Simulation summary

FeOCl (#25) was studied in r2SCAN+U, where its largest atom-resolved magnetic moment equals 3.56 Bohr magnetons, its saturation magnetization equals 0.00 T and its energy by which FM order is favored over the best competing order equals -299.5 meV per magnetic atom.
Pb2ZnSTe2 (#164) was studied in PET-OMAD-S (machine-learned potential), where its minimum optical phonon frequency ω_min at the Γ point (imaginary modes negative) equals 35.66 cm⁻¹.
Within PBE+D3(BJ), MoSSe (#8) (+1.5% biaxial strain in the (100) plane, other dimensions held) is found to have a CBM effective mass of 0.68 m₀.
Within r2SCAN+rVV10, TaO2I (#63) is found to have an enthalpy of formation of -2.37 eV atom⁻¹.
Within HSE06, MgO (Fm-3m) (-0.5% biaxial strain in the (001) plane) is found to have a calculated minimum direct band gap of 6.487 eV. Experimentally, unstrained MgO (cubic, Fm-3m) has a band gap of 7.5 eV.
forsterite (Mg2SiO4) (#62) (at 5 GPa) was studied in HSE06@PBE, where its calculated minimum direct band gap equals 6.976 eV. In the lab, Mg2SiO4 (forsterite, Pnma) at ambient pressure shows an optical gap of 7.5 eV (single crystal, onset of absorption, possibly excitonic, band gap may be higher, optical transmission).
WO3 (#129) (+0.75% uniaxial strain along [001]) was studied in PW91 (remark: doubtful), where its mh* (harmonic average over directions) equals 1.629 m₀.
vacancy-ordered double perovskite Cs2PtCl6 was studied in PET-MAD-S 1.6 (machine-learned potential), where its average volume per atom equals 30.7 Å3/atom. Measurements on it find a volume of 29.35 Å³/atom (diffraction).
Within r2SCAN, ZrGeF6 (#148) is found to have an enthalpy of formation of -3.23 eV atom⁻¹.
La(OH)3·H2O (#8) was studied in r2SCAN+D4, where its magnetic moment equals 0.00 Bohr magnetons per atom.
AgSn2F5 (#139) was studied in r2SCAN+rVV10, where its density ρ equals 5.79 g/cm³, its energy relative to competing phases equals 127 meV per atom and its atomization energy per atom equals 3.95 eV atom⁻¹.
Within r2SCAN, ScHO (R-3m) (remark: without LO-TO splitting) is found to have a highest-frequency Γ mode without LO–TO splitting of 1233 cm⁻¹.
Ga3P4H3 (#8) was studied in r2SCAN, where its enthalpy of formation equals -0.26 eV atom⁻¹.
Rb2MnCl6 (#225) was studied in r2SCAN+U, where its density ρ equals 2.98 g/cm³.
Within r2SCAN+rVV10, ScH2(BH4) (Pban) is found to have an enthalpy of formation of -0.36 eV atom⁻¹.
Within r2SCAN, Pb2CSi (#115) is found to have an enthalpy of formation of 1.03 eV atom⁻¹.
KCdAs (#194) (compare: structure) was studied in LDA, where its V0 (LDA) equals 27.58 Å3/atom and its LDA formation energy equals -0.413 eV atom⁻¹.
Within r2SCAN+D4, GaSeCl (#58) is found to have a CBM effective mass of 0.33 m₀.
ordered Hf0.5Ti0.5H3 (#53) was studied in r2SCAN, where its density ρ equals 7.64 g/cm³, its energy relative to competing phases equals 131 meV per atom, its atomization energy per atom equals 3.41 eV atom⁻¹ and its electronic DOS g(EF) equals 0.26 per eV per atom.
Within PW91, Sr2CaN2 (I4/mmm) is found to have a density of states within about 0.2 eV of the Fermi energy of 0.638 states/eV per atom.
BaPbHgF6 (#44) was studied in HSE06, where its calculated Eg (direct) equals 4.83 eV.
Within r2SCAN, Ni2SnSeS3 (#38) is found to have a magnetic moment of 0.00 Bohr magnetons per atom.
Within r2SCAN+rVV10, RbCaCl3 (#123) is found to have an average volume per atom of 28.2 Å3/atom.
NiTi2Te4 (#12) was studied in r2SCAN+rVV10, where its density ρ equals 6.92 g/cm³, its atomization energy per atom equals 4.20 eV atom⁻¹ and its electronic DOS g(EF) equals 0.44 per eV per atom.
CsAl2I7 (Fdd2) was studied in PBE, where its density ρ equals 2.06 g/cm³, its energy relative to competing phases equals 5 meV per atom and its atomization energy per atom equals 2.57 eV atom⁻¹.
Hg3S2F2 (I213) was studied in r2SCAN, where its maximum phonon frequency ω_max at the Gamma point (no NAC) equals 322 cm⁻¹, its ν (strongest IR line) equals 115 cm⁻¹, its fraction of the total IR intensity in the strongest line equals 34 %, its maximum IR mode intensity equals 490 km/mol per formula unit and its total integrated infrared absorption intensity per unit volume equals 10.51 km/mol per Å³.
Within r2SCAN, MnPu2N3 (#71) is found to have an average volume per atom of 13.2 Å3/atom.
A free-standing 2D crystal of 3R-MoTe2 (4 layers) was studied in rev-vdW-DF2, where its cleaving energy equals 0.39 J/m².
Within PBE, rutile TiO2 (P42/mnm) is found to have an average electronic part of the relative permittivity of 7.924 and a static refractive index n(0) averaged over directions of 2.815. Measurements on TiO2 (P42/mnm) find an electronic permittivity of 7 (rutile) and a refractive index of 2.616 (rutile, at 589 nm, lower of two principal indices).
xenotime ErPO4 was studied in PBEsol, where its PBEsol orientation-averaged coefficient of linear thermal expansion α at room temperature in the full quasiharmonic approximation equals 4.6 10⁻⁶/K and its PBEsol thermal expansion anisotropy (spread over the three axes) at room temperature equals 2.3 10⁻⁶/K. As measured, it has a linear thermal expansion coefficient of 6 10⁻⁶/K (zircon, 293 to 1273 K, dilatometer).
Within r2SCAN, Cd3Se (#123) is found to have a density ρ of 6.88 g/cm³, an energy relative to competing phases of 307 meV per atom, an atomization energy per atom of 1.51 eV atom⁻¹ and an electronic DOS g(EF) of 0.25 per eV per atom.
Within LDA, Ga3AlB2N6 (#38) (at 2 GPa) (remark: doubtful) is found to have a mh* (harmonic average over directions) of 0.605 m₀.